First-principles data

[GAM] Ta2O5 (#59): volume = 14 Å³/atom [lab value: Ta2O5 (Pmmm): volume = 12.73 Å³/atom (diffraction)]
[DFT (r2SCAN)] FeLa3C3 (#63): largest spin moment within a sphere = 1.37 μB